Simulation summary

LiZnGe (P6$_{3}$mc); MACE-MPA-0 (machine-learned potential); V/N 16.7 Å^3/atom [expt.: LiZnGe (P-6m2): volume 16.49 Å³/atom (diffraction)]
ZnMg$_{2}$N$_{2}$ (P$\bar{3}$m1); MS2; V/N 11.2 Å^3/atom
SrMoF$_{4}$ (I4/mcm); r2SCAN+U; V/N 15.9 Å^3/atom
CuAu-ordered GaAlAs$_{2}$ (P$\bar{4}$m2), +1.6% uniaxial strain along [001]; GFN1-xTB (tight binding); V/N 22.9 Å^3/atom
Hg$_{3}$Au$_{2}$S$_{4}$ (Pban); r2SCAN+rVV10; V/N 23.9 Å^3/atom
CsTlBr3 (Fm-3m); r2SCAN+rVV10; V/N 38.5 Å^3/atom
La$_{2}$NiIr (Fm$\bar{3}$m); r2SCAN; V/N 22.6 Å^3/atom
zincblende CdS (F$\bar{4}$3m), -2.25% biaxial strain in the (111) plane; PET-MAD-S 1.6 (machine-learned potential); V/N 24.8 Å^3/atom [expt.: unstrained CdS (F-43m): volume 24.81 Å³/atom (diffraction)]
NaTl$_{2}$MoF$_{6}$ (Fm$\bar{3}$m); r2SCANh; V/N 15.9 Å^3/atom [expt.: volume 16.17 Å³/atom (diffraction)]
Mg$_{2}$PbXe (R$\bar{3}$m); r2SCAN; V/N 44.7 Å^3/atom
TaNbVN3 (Pm); MACE-MPA-0 (machine-learned potential); V/N 10.3 Å^3/atom
WGe2 (I4/mmm); r2SCAN+rVV10; V/N 14.9 Å^3/atom
RuIn2 (Fm-3m); PBE; V/N 21.7 Å^3/atom
CuAl$_{3}$ (I4/mmm); PET-OMAD-S (machine-learned potential); V/N 14.8 Å^3/atom
KClO$_{4}$ (P6$_{2}$22); PBE; V/N 21.2 Å^3/atom [expt.: KClO4 (Pnma): volume 14.80 Å³/atom (120 K, diffraction)]
AcPaO$_{4}$ (I4$_{1}$/amd), no spin; r2SCAN; V/N 14.8 Å^3/atom